Within r²SCAN+rVV10, cinnabar-type mercury(II) selenide (space group No. 154) is found to have a ρ of 8.89 g/cm^3, a signed distance to the hull of all other phases (positive above) of -157 meV/atom and a cohesive energy (E_coh) of 1.98 eV atom⁻¹. Measurements on HgSe (F-43m) find a cohesive energy of 1.82 eV per atom (298 K). Measurements on HgSe (sphalerite, F-43m) find a density of 8.25 g/cm³.
cadmium(II) telluride (CdTe) was studied in PET-OMAD-S (machine-learned potential), where its cell volume per atom equals 34.3 Å^3/atom. As measured, it has a volume of 34.01 Å³/atom (diffraction).
Within PBEsol, a (11-20)-oriented surface of manganese bismuthide (MnBi) (space group No. 194) (8.4 Å thick) is found to have a vacuum work function of 4.20 eV.
Within r2SCAN, Ca4AsCl5 (space group No. 164) is found to have a ρ of 2.40 g/cm^3, a signed distance to the hull of all other phases (positive above) of 11 meV/atom and a cohesive energy (E_coh) of 4.20 eV atom⁻¹.
hcp lutecium (at 1.5 GPa) was studied in PBEsol, where its unit-cell parameter a equals 3.414 Å, its unit-cell edge length c equals 5.301 Å, its ρ equals 10.86 g/cm^3, its ⟨dNN⟩ equals 3.303 Å, its shortest Lu–X distance (X in the first shell) equals 3.303 Å and its maximum distance from Lu to its first-shell neighbors equals 3.414 Å. Experimentally, Lu (hcp, P63/mmc) at ambient pressure has a = 3.5, c = 5.55 Å (298 K) and a density of 9.84 g/cm³.
Within r²SCAN+rVV10, O3-ScNaO2 (space group No. 166) is found to have a magnetic moment per atom of 0.00 μB/atom.
Within PET-OMAD-S (machine-learned potential), CuAu-ordered GaAs0.5P0.5 (space group No. 115) is found to have a compression modulus of 72 GPa.
NbTaLi2O6 (space group No. 148) (+0.8% biaxial strain parallel to (0001)) was studied in PBEsol, where its out-of-plane strain normal to (0001) equals -0.576 %.